3R-molybdenum ditelluride (R3m), ultrathin sheet, 1 ML / DFT (LDA) / theoretical band gap Eg 1.25 eV [expt.: MoTe2 (phase not stated): optical gap = 1.1 eV (monolayer, A-exciton energy)]
beryllium oxide (Pnnm) / hybrid DFT (HSE06) / theoretical band gap Eg 9.41 eV [expt.: BeO (wurtzite, P63mc): band gap = 10.6 eV]
Al2LaCu3O6 (C2/m) / DFT-PBEsol / theoretical band gap Eg 2.02 eV
Na2Nb3Tc3Te6 (P-6) / hybrid DFT (HSE06) / theoretical band gap Eg 0.85 eV
RbBa2Ta3O10 (P4/mmm) / hybrid DFT (HSE06) / theoretical band gap Eg 3.45 eV
TaNbN (P4/nmm) / DFT (r2SCAN) / theoretical band gap Eg 0.00 eV
SbOCl (P21/c) / DD-r²SCANH with spin-orbit coupling / theoretical band gap Eg 4.39 eV
cesium chromium trichloride (I4/mcm) / r²SCAN+U / theoretical band gap Eg 0.51 eV
YKS2 (R-3m), (11-20) surface, t_film = 4.1 Å / DFT (r2SCAN) / theoretical band gap Eg 3.56 eV [expt.: YKS2 (R-3m): optical gap = 4.01 eV (at room temperature, from photoluminescence excitation spectra, on an Eu-doped single crystal)]
potassium lutetium sulfide (P63/mmc) / hybrid DFT (HSE06) / theoretical band gap Eg 3.42 eV [expt.: KLuS2 (R-3m): optical gap = 4.03 eV (at room temperature, by photoluminescence excitation, on Eu-doped single-crystalline platelets)]
Ag2CoTi (P4mm), at the lattice parameters of TiCoCu2 / PW91 / theoretical band gap Eg 0.00 eV
cubic double perovskite barium yttrium tantalate / hybrid DFT (HSE06) / theoretical band gap Eg 5.00 eV [expt.: band gap = 4.6 eV (powder, diffuse reflectance)]